Experimental results

composition & method & volume of the conventional unit cell [Å³] \\
\hline
ZrPdGa (Pnma, 24 atoms per cell, X-ray diffraction) & experiment & 411 \\